Calculated properties

PET-OMat-S (machine-learned potential) gives rhombohedral PtNi3Al4 (space group R3, no. 146) a VRH shear modulus G of 80.77 GPa, a Hill Young's modulus E_H of 207.5 GPa, an elastic stiffness constant C11 of 260.6 GPa, an elastic stiffness constant C12 of 104.9 GPa, an elastic stiffness constant C13 of 111.0 GPa and an elastic stiffness constant C33 of 268.6 GPa.
DFT (PBEsol) gives Al3GaAs4 (space group P-43m) a VRH shear modulus G of 40.08 GPa, a Hill Young's modulus E_H of 101.3 GPa, a frequency of the highest optical mode at Γ in the computed cell of 371.3 cm^-1, an energy relative to the composition-weighted average of GaAs and AlAs in their F-43m forms of 3.277 meV per atom, a polycrystalline Poisson's ratio ν (Hill average) of 0.264 and a Vickers hardness (empirical model) of 6.053 GPa.
DFT (LDA) predicts that cubic BAs has a VRH shear modulus G of 132.5 GPa, a Hill Young's modulus E_H of 305.9 GPa, an elastic stiffness constant C11 of 288.0 GPa, an elastic stiffness constant C12 of 77.03 GPa and an elastic stiffness constant C44 of 154.4 GPa. Measurements on BAs (F-43m) find a shear modulus of 128 GPa (zinc blende, single crystal, from measured elastic constants), a Young's modulus of 388 GPa (cubic, single crystal), a C11 of 291 GPa (single crystal, 295 K, picosecond interferometry), a C12 of 76 GPa (single crystal, 295 K, picosecond interferometry) and a C44 of 149 GPa (cubic, single crystal, 298 K).
PET-OMAD-S (machine-learned potential) gives zincblende MgTe a VRH shear modulus G of 9.02 GPa, a Hill Young's modulus E_H of 25.18 GPa, an elastic stiffness constant C11 of 46.77 GPa, an elastic stiffness constant C12 of 37.42 GPa, an elastic stiffness constant C44 of 13.97 GPa and a frequency of the highest optical mode at Γ in the computed cell of 273.3 cm^-1.
DFT (PBEsol) gives CuAu-ordered GaP0.5As0.5 (biaxially strained by -2% in the (001) plane) a VRH shear modulus G of 48.26 GPa, a Hill Young's modulus E_H of 121.8 GPa, an elastic stiffness constant C11 of 163.2 GPa, an elastic stiffness constant C12 of 31.90 GPa and an elastic stiffness constant C13 of 59.87 GPa.
DFT (PBEsol) predicts that trigonal ordered Ga0.5Al0.5P (space group P3m1, no. 156) (-2% axial strain in the [0001] direction) has a VRH shear modulus G of 47.31 GPa, a Hill Young's modulus E_H of 120.8 GPa, an elastic stiffness constant C11 of 158.0 GPa, an elastic stiffness constant C12 of 61.43 GPa and an elastic stiffness constant C13 of 46.92 GPa.
DFT (PBEsol) gives rhombohedral ordered Sc0.5Al0.5N (space group R-3m, no. 166) a VRH shear modulus G of 160.2 GPa, a Hill Young's modulus E_H of 390.9 GPa, an elastic stiffness constant C11 of 474.7 GPa, an elastic stiffness constant C12 of 127.6 GPa and an elastic stiffness constant C13 of 95.23 GPa.
PET-OMAD-S (machine-learned potential) predicts that tetragonal TiCu2Al (space group P4mm, no. 99) has a VRH shear modulus G of 35.99 GPa, a Hill Young's modulus E_H of 98.66 GPa, an elastic stiffness constant C11 of 151.1 GPa, an elastic stiffness constant C12 of 104.2 GPa, an elastic stiffness constant C13 of 125.5 GPa and an elastic stiffness constant C33 of 132.1 GPa.